Simulation summary

At the GW (G0W0@r2SCAN) level, Cu3PO4 (P-3m1) shows a calculated least direct gap of 2.13 eV, a quasiparticle weight at valence top of 0.65, a quasiparticle weight at conduction bottom of 0.71, a calculated band gap with spin-orbit coupling of 1.85 eV and a calculated least direct gap with spin-orbit coupling of 2.09 eV. At the HSE06+D3 level, BiKMg2Te (Pnnm) shows a calculated least direct gap of 1.88 eV, a calculated band gap with spin-orbit coupling of 1.51 eV, a density of 4.49 g/cm³ and an energy above competing phases of 16 meV/atom. At the HSE06 level, MgMnO4Zn (Imma) shows a calculated least direct gap of 3.32 eV. According to r2SCAN+rVV10, MoSe2 (P-6m2) has a calculated least direct gap of 1.55 eV. When MoSe2 (P63/mmc) is measured, the smallest direct gap is 1.54 eV (spectroscopic ellipsometry). At the HSE06 level, Ca10(PO4)6Se (P-3) shows a calculated least direct gap of 4.97 eV and a calculated band gap with spin-orbit coupling of 4.88 eV. According to GW (G0W0@r2SCAN), eitelite C2MgNa2O6 has a calculated least direct gap of 8.92 eV, a quasiparticle weight at valence top of 0.81 and a quasiparticle weight at conduction bottom of 0.85. At the HSE06 level, MoNO4P (P4/n) shows a calculated least direct gap of 3.56 eV. At the HSE06 level, LiNO3 (R-3c) shows a calculated least direct gap of 5.58 eV and a calculated band gap with spin-orbit coupling of 5.19 eV. According to HSE06, Sb2Te3 (C2/m) has a calculated least direct gap of 0.61 eV, a calculated band gap with spin-orbit coupling of 0.39 eV and a calculated least direct gap with spin-orbit coupling of 0.48 eV. When Sb2Te3 (phase not stated) is measured, the band gap is 0.3 eV (approximate value, p-type). At the HSE06 level, Gd2TiO5 (Pnma) shows a calculated least direct gap of 5.32 eV, a density of 6.61 g/cm³ and an energy above competing phases of -42 meV/atom. At the HSE06 level, C2H6CuISe (P21/c) shows a calculated least direct gap of 3.98 eV, a calculated band gap with spin-orbit coupling of 3.73 eV and a calculated least direct gap with spin-orbit coupling of 3.84 eV. According to HSE06, ordered K2Sn0.5Si0.5S3 (P1) has a calculated least direct gap of 3.61 eV, a calculated band gap with spin-orbit coupling of 3.58 eV and a calculated least direct gap with spin-orbit coupling of 3.61 eV. According to HSEsol, Al3As3SZn (Pmn21) has a calculated least direct gap of 2.33 eV, a calculated band gap with spin-orbit coupling of 2.29 eV, a density of 3.86 g/cm³ and an energy above competing phases of 35 meV/atom. At the HSE06 level, ZnAs2 (P21/c) shows a calculated least direct gap of 0.91 eV and a calculated band gap with spin-orbit coupling of 0.90 eV. In the lab, it shows a band gap of 0.92 eV and a band gap of 1.05 eV (monoclinic, exciton optical spectroscopy). At the HSE06 level, As2Ba5OP (Cmc21) shows a calculated least direct gap of 0.85 eV. At the HSE06 level, C8H3ClO3 (P-1) shows a calculated least direct gap of 3.63 eV and a calculated band gap with spin-orbit coupling of 3.63 eV. According to HSE06, S5Sr2ZnZr (Cmc21) has a calculated least direct gap of 1.79 eV and a calculated band gap with spin-orbit coupling of 1.72 eV. According to HSE06, C20H40CuN6O8 (P-1) has a calculated least direct gap of 4.28 eV. At the HSE06 level, Gd3YO6 (Ia-3) shows a calculated least direct gap of 5.32 eV and a calculated band gap with spin-orbit coupling of 5.25 eV. At the HSE06 level, BCl15Pa6 (Im-3m) shows a calculated least direct gap of 0.78 eV. At the HSE06 level, C20H20N2O8 (P-1) shows a calculated least direct gap of 4.66 eV and a calculated band gap with spin-orbit coupling of 4.57 eV. At the HSE06 level, MnO4Sb (Cmmm) shows a calculated least direct gap of 3.50 eV and a calculated band gap with spin-orbit coupling of 3.42 eV. According to HSE06, MnO4V (Cmcm) has a calculated least direct gap of 1.72 eV. According to HSE06, AcAl2LaO6 (P4/mmm) has a calculated least direct gap of 5.24 eV, a calculated band gap with spin-orbit coupling of 5.10 eV and an energy above competing phases of 8 meV/atom.